[DFT-HSE06] SrPoF4 [I4/mcm]: calculated lowest direct bandgap = 2.59 eV
[r2SCAN, averaged at 300 K] potassium silver oxide KAgO₂ [Cmcm]: average hole effective mass = 3.12 m0
[GW (G0W0@PBE)] KTaO3 [Pm-3m], -2% biaxial strain in the (001) plane: calculated smallest direct gap = 4.162 eV; vs experiment: unstrained KTaO3 (Pm-3m): smallest direct gap = 4.15 eV (295 K, spectroscopic ellipsometry)
[DFT-r2SCAN] Rb4RuO4 [C2/m]: volume per atom = 21.2 Å3/atom
[DFT-r2SCAN] zirconium tungsten germanide Zr₂WGe₂ [P4/mbm]: volume per atom = 17.8 Å3/atom
[r2SCAN+U] cobalt protactinium oxide CoPa₂O₆ [C2/c]: bulk modulus B0 = 156 GPa
[AM05] wurtzite AlN [P63mc], -1.5% biaxial strain in the (0001) plane: directional harmonic mean hole mass ⟨1/mh*⟩⁻¹ = 0.760 m0, E_strain = 6.821 meV per atom, direction-averaged in-plane stress σip (positive for tension) = -7.166 GPa
[DFT-PBEsol] hafnium zirconium ruthenium nitride HfZr₆RuN₈ [P2/m]: enthalpy of formation = -1.66 eV per atom
[DFT (LDA)] SnO2 [P3221]: volume per atom = 15.4 Å3/atom; vs experiment: SnO2 (P42/mnm): volume = 11.92 Å³/atom (diffraction)
[PBE+D3(BJ)] Bi3SbSe2Te4 [Pm], sheet, 2 layers: cleavage energy Ecl = 0.44 J/m2
[DFT-r2SCAN] tin silicide SnSi₅ [I4̄m2], (001) biaxial strain, ε = -1.5%: calculated VBM–CBM gap = 0.41 eV
[PBEsol+DMFT at 600 K, paramagnetic] MgAlCrO4 [Imma], double counting: following, kelvin: 600: maximum persistent local magnetic moment along one axis in the paramagnetic state (DMFT) = 2.9 Bohr magnetons, largest unscreened (instantaneous) local moment along one axis within DMFT = 3.07 Bohr magnetons
[DFT-HSE06] RhAsO₄ [Cmcm]: calculated VBM–CBM gap = 2.08 eV
[DFT-r2SCAN] fcc erbium trihydride: volume per atom = 8.1 Å3/atom
[DFT-r2SCAN] Li4SeS [P4/mmm]: enthalpy of mixing ΔH_mix from the Fm3̄m end members Li₂S and Li₂Se = 6.548 meV per atom
[PBE+D3(BJ)] zirconium tin selenide ZrSnSe₄ [P2/m], two-dimensional structure, 2-layer slab: cleavage energy Ecl = 0.42 J/m2